compound, symmetry, case, functional, remark, result, measured
Zr2InC MAX phase, P63/mmc, "neutral C interstitial, 32-atom cell, from the pure elements", r2SCAN, doubtful: it includes the strain energy of another functional's geometry, ΔE_f 2.43 eV, -
stannous iodide (SnI2), P-3m1, -, r2SCAN, -, electron effective mass for density of states calculations 0.42 mₑ; minimum directional electron effective mass 0.27 mₑ; electron effective mass in the heaviest direction 1.25 mₑ; vertical energy gap from the conduction band edge to the next band up 0.72 eV; hole density-of-states effective mass 0.79 mₑ; hole effective mass in the lightest direction 0.55 mₑ, -
AgAl3, I4/mmm, -, r2SCAN, -, "e-ph resistivity at room temperature (I ∥ ab) 5.789 μΩ-cm; ρ_c (phonon-limited, 300 K) 6.339 μΩ-cm; λ_ep 0.522; conduction-electron mean free path at room temperature 11.90 nm", -
LiOH·2H2O, I4cm, -, r2SCAN+rVV10, -, net magnetic moment μ 0.00 μ_B/atom, -
HoAg2In, Fm-3m, -, PBEsol, -, Hubbard-I promotion energy of an f electron into empty conduction states 5.6 eV, -
AuCuIn, F-43m, on the lattice of AuAgIn, PET-MAD-S 1.6 (machine-learned potential), -, B_0 52 GPa, -
cuprous aluminum tetrabromide (CuAlBr4), P-42c, -, r2SCAN+D4, -, enthalpy of formation -0.97 eV atom⁻¹, -
Ta2AgCu3, P3m1, -, optB88-vdW, -, N(E) within ~0.4 eV of E_F 0.568 states/eV per atom, -
TaO(AsO4), Pnma, -, PBEsol, -, high-frequency dielectric constant 4.09; lowest zone-center optical phonon frequency 29 cm⁻¹; highest zone-centre phonon wavenumber with the longitudinal-optical (LO) correction 1005 cm⁻¹; mean wavenumber of the polar vibrational modes 94 cm⁻¹, -
rock-salt InN, Fm-3m, -, PBEsol, -, B_0 180 GPa, bulk modulus 170 GPa
Nb3Te, Pm-3n, -, r2SCAN, -, crystallographic density D_x 9.22 g/cc; energy relative to competing phases 29 meV atom⁻¹; cohesive energy 5.62 eV atom⁻¹; density of states at the Fermi energy 0.51 per eV per atom, -
ordered AlP0.75As0.25, P-4m2, -, GFN1-xTB (tight binding), -, C44 46.31 GPa; isotropic Poisson ratio (VRH) 0.282; Vickers hardness predicted by an empirical model 5.355 GPa; aggregate compressional wave velocity V_P 6.617 km/s; transverse elastic wave velocity in the polycrystal 3.647 km/s; Debye temperature from elastic constants 435.4 K, -
HgAl2Te4, I-4, -, PBEsol, -, C33 45.73 GPa; C44 25.14 GPa; isotropic Poisson ratio (VRH) 0.260; aggregate compressional wave velocity V_P 3.059 km/s; transverse elastic wave velocity in the polycrystal 1.742 km/s; Debye temperature from elastic constants 182.2 K, -
(1 1 2)-oriented beta-mercury(II) chromate surface, -, -, r2SCAN+rVV10, -, surface ionization potential (semilocal DFT) 7.13 eV; E_vac − E_CBM (semilocal DFT) 5.41 eV, -
ordered AlP0.5Sb0.5, P-4m2, uniaxial [001] strain of +1.5%, WC, -, theoretical E_gap 0.50 eV, -
Ba2CoO4, P-3m1, -, r2SCAN+U, -, largest atomic magnetic moment 2.98 μB; magnetisation μ_0M 0.00 T; energetic preference for ferromagnetism over the lowest-lying alternative ordering -15 meV per magnetic atom, "Ba2CoO4 (P21/c): ordered moment 2.69 μB (for Co, at 5 K, by neutron diffraction, on a single crystal)"
wurtzite zinc monoxide, P6_3mc, uniaxial [1-100] strain of +1.6%, PBE, -, elastic strain energy 1.172 meV atom⁻¹; σ_uniaxial (tensile > 0) 1.922 GPa, -
ordered Sn0.5Ge0.25Si0.25, P-4m2, "(001) biaxial strain, ε = +3.6%", SevenNet-l3i5 (machine-learned potential), -, elastic strain energy 16.60 meV atom⁻¹; mean in-plane normal stress in the tension-positive convention 2.553 GPa, -
CsYMnSe3, Cmcm, -, r2SCAN, -, theoretical minimum direct band gap 2.18 eV, -
cubic perovskite potassium metatantalate, -, -, HSE06@PBE, -, theoretical lowest direct bandgap 4.535 eV, "smallest direct gap 4.15 eV (295 K, spectroscopic ellipsometry)"
FeC7Br2, P2/m, -, r2SCAN+rVV10, -, crystallographic density D_x 2.69 g/cc; energy relative to competing phases 50 meV atom⁻¹; cohesive energy 6.35 eV atom⁻¹; density of states at the Fermi energy 0.07 per eV per atom, -
Ca3Pt4Al4, I-43m, -, r2SCAN, -, crystallographic density D_x 7.37 g/cc; cohesive energy 4.96 eV atom⁻¹; density of states at the Fermi energy 0.27 per eV per atom, -
dimercury sulfate (Hg2SO4), P1, -, r2SCAN+rVV10, -, crystallographic density D_x 7.22 g/cc; cohesive energy 3.32 eV atom⁻¹, -
ScCuAs2, P4/nmm, -, "r2SCAN+rVV10, from the optical spectrum", -, "ω_p,intra 5.18 eV", -